Simulation summary

| crystal | space group | case | theory | result | measured |
|---|---|---|---|---|---|
| AlBP2 | P-4m2 | - | PET-OMAD-S (machine-learned potential) | 298.15 K entropy 66.72 J/(mol K) | - |
| Heusler MgNi2In | Fm-3m | - | PET-OMAD-S (machine-learned potential) | minimum optical phonon frequency ω_min at the Γ point (imaginary modes negative) 132.7 cm-1; linear CTE α_avg (300 K) 15.81 10⁻⁶/K; Gruneisen gamma at 300 K 1.986; heat capacity Cp at 300 K 96.00 J/(mol K); 298.15 K entropy 131.68 J/(mol K) | - |
| La3Ga | Pm-3m | at: R | PBEsol, harmonic | ω_upper/ω_lower for the first phonon band gap (PBEsol, 1 if none) 1; zero-point vibrational energy calculated with PBEsol 13.4 meV/atom; harmonic lattice entropy at 298 K from PBEsol phonons 213.6 J/(mol K); PBEsol ω_min(R) (negative if imaginary) 32 cm-1 | - |
| KCuSe | P6_3/mmc | element: Cu | r2SCAN, harmonic | ratio of upper to lower edge energy of the lowest-energy phonon gap with the r2SCAN meta-GGA (taken as 1 if gapless) 1; DFT-r2SCAN zero point energy 23.5 meV/atom; S_vib(298 K, r2SCAN) 119.1 J/(mol K); Cu phonon band center from r2SCAN 126 cm-1; mean force constant of Cu (r2SCAN) 68 N/m; 1D u_rms(Cu) at 0 K (r2SCAN) 0.0503 Å | - |
| PrO(NO3) | Pcca | temperature: 300 | self-consistent phonons (a learned potential corrected by r2SCAN+rVV10, on DFT's structure as the potential relaxed it when warm) | vibrational free energy F_vib at T = 300 K (SCPH, r²SCAN-corrected ML potential) 62.2 meV/atom; vibrational entropy at 300 K from SCPH with an r2SCAN-corrected machine-learning potential 114.6 J/(mol K); SCPH stabilisation temperature with a machine-learned force field corrected to the r2SCAN level 0.0 K; SCPH anharmonicity σ at T = 300 K excluding zero-point fluctuations (interatomic potential corrected to the r2SCAN level) 0.28 | - |
| rock-salt hafnium mononitride (HfN) | Fm-3m | - | PET-OMAD-S (machine-learned potential) | linear CTE α_avg (300 K) 5.549 10⁻⁶/K; Gruneisen gamma at 300 K 1.531; heat capacity Cp at 300 K 39.56 J/(mol K); 298.15 K entropy 45.00 J/(mol K) | linear thermal expansion coefficient 6.9 10⁻⁶/K (cubic B1, 273 to 1273 K), heat capacity 39.4 J/(mol K) (298.15 K), standard entropy 45.66 J/(mol K) (298 K) |
| NaCo2O4 | Pmmn | double counting: following, kelvin: 600 | PBEsol+DMFT at 600 K | magnetic-ion contribution to the states at the poorer edge of the DMFT gap (0 if there is no gap or a wide band sets it) 0.0 %; electronic heat capacity coefficient by DMFT 25.9 mJ/(mol K²) | NaCo2O4 (P63/mmc): Sommerfeld coefficient 49.98 mJ/(mol K²) (approximate value) |
| VNiB3 | Cmcm | element: Ni | r2SCAN, harmonic | ratio of upper to lower edge energy of the lowest-energy phonon gap with the r2SCAN meta-GGA (taken as 1 if gapless) 1.28; DFT-r2SCAN zero point energy 89.7 meV/atom; S_vib(298 K, r2SCAN) 65.0 J/(mol K); Ni phonon band center from r2SCAN 207 cm-1; mean force constant of Ni (r2SCAN) 165 N/m; 1D u_rms(Ni) at 0 K (r2SCAN) 0.0388 Å | - |
| YNi2Ir3 | P6/mmm | element: Y | a learned potential, harmonic, on a structure that the potential relaxed and DFT didn't | first phononic band gap edge ratio from a machine-learned interatomic potential (upper/lower, 1 when there is no gap) 1.16; ZPE (MLIP) 29.2 meV/atom; vibrational entropy at 298 K from a machine-learning potential 214.2 J/(mol K); centroid of the Y partial VDOS from a machine-learned force field (MLFF) 123 cm-1; single-axis rms vibrational amplitude of yttrium at 298 K with a machine learning interatomic potential 0.085 Å | - |
| NbBeB | P-6m2 | - | PBEsol, harmonic | ω_upper/ω_lower for the first phonon band gap (PBEsol, 1 if none) 1.46; zero-point vibrational energy calculated with PBEsol 91.1 meV/atom; harmonic lattice entropy at 298 K from PBEsol phonons 36.9 J/(mol K) | - |
| MoH | P63/mmc | element: Mo | PET-MAD, harmonic (on a structure that the potential relaxed and DFT didn't) | first phononic band gap edge ratio from a machine-learned interatomic potential (upper/lower, 1 when there is no gap) 3.59; ZPE (MLIP) 87.4 meV/atom; vibrational entropy at 298 K from a machine-learning potential 38.8 J/(mol K); harmonic phonon heat capacity at 298 K calculated with a machine-learned potential 32.2 J/(mol K); centroid of the Mo partial VDOS from a machine-learned force field (MLFF) 144 cm-1; single-axis rms vibrational amplitude of molybdenum at 298 K with a machine learning interatomic potential 0.073 Å | - |
| L21 HfCu2Al | - | - | PET-OMAD-S (machine-learned potential) | minimum optical phonon frequency ω_min at the Γ point (imaginary modes negative) 132.2 cm-1; linear CTE α_avg (300 K) 12.48 10⁻⁶/K; Gruneisen gamma at 300 K 1.847; heat capacity Cp at 300 K 96.08 J/(mol K); 298.15 K entropy 140.20 J/(mol K) | - |
| Be11SiB2C4 | P-4m2 | - | r2SCAN+rVV10, harmonic | ratio of upper to lower edge energy of the lowest-energy phonon gap with the r2SCAN meta-GGA (taken as 1 if gapless) 1; DFT-r2SCAN zero point energy 109.1 meV/atom; S_vib(298 K, r2SCAN) 131 J/(mol K) | - |
| Ca3LuPd4 | Im-3m | - | r2SCAN, quasi-harmonic to first order, at constant pressure, with the electrons' part, if any | heat capacity at constant pressure at 300 K (r2SCAN) 201.6 J/(mol K) | - |
| DyMg5CuAg3 | P4mm | - | a learned potential, quasi-harmonic to first order, at constant pressure, on a structure that the potential relaxed and DFT didn't | constant-pressure heat capacity at 300 K from a machine-learning potential 246 J/(mol K) | - |
| L12 scandium trialuminide (ScAl3) | Pm-3m | - | PET-OMAD-S (machine-learned potential) | linear CTE α_avg (300 K) 14.89 10⁻⁶/K; Gruneisen gamma at 300 K 1.683; heat capacity Cp at 300 K 91.28 J/(mol K); 298.15 K entropy 95.64 J/(mol K) | linear thermal expansion coefficient 16 10⁻⁶/K (polycrystal, 298 to 1173 K, push-rod dilatometry) |